Compound & Symmetry & Case & experiment & Functional & Remark & Result \\
\hline
Mg$_{4}$Se$_{3}$S & Pmn2$_{1}$ & holes in the valence band & - & r2SCAN+SOC & - & highest power factor over relaxation time (300 K) 7.5 ×10¹⁰ W/(m K² s); highest power factor over relaxation time (600 K) 17 ×10¹⁰ W/(m K² s); highest power factor over relaxation time (900 K) 25 ×10¹⁰ W/(m K² s) \\
Mg$_{5}$Ga$_{4}$Bi & P4/mmm & - & - & r²SCAN & - & permittivity at 633 nm (ε1) -24; permittivity at 633 nm (ε2) 4.5 \\
CaZnAs (010) & C2/m & 10.5 Å film & - & PBEsol+U & doubtful: it includes the strain energy of another functional's geometry & surface energy 0.72 J/m² \\
Pd$_{8}$Ga$_{2}$S & C2/m & - & - & r²SCAN & - & interband ε2 (0.5 eV) 64; interband ε2 (0.75 eV) 43; interband ε2 (1 eV) 30; interband ε2 (1.25 eV) 25; interband ε2 (1.5 eV) 24; interband ε2 (2 eV) 19 \\
monoclinic BaBiO$_{3}$ & C2/m & - & volume 16.35 Å³/atom (diffraction) & HISS & - & volume 16.2 Å³ per atom \\
Rb6NbI12 & R-3 & - & - & r2SCAN+rVV10 & - & magnetic moment 0.05 μB per atom \\
epsilon-W$_{2}$C & - & Au$_{\mathrm{W}}$, 1 in 18 & - & LDA & - & density of states within about 0.4 eV of the Fermi level 0.486 states/eV per atom \\
alpha-Co & P6$_{3}$/mmc & - & ordered moment 1.71 μB (powder, for Co) & LDA (VWN) & - & density of states within about 0.2 eV of the Fermi level 0.885 states/eV per atom; spin polarisation near the Fermi level -57.44 %; largest spin moment on one atom 1.593 μB \\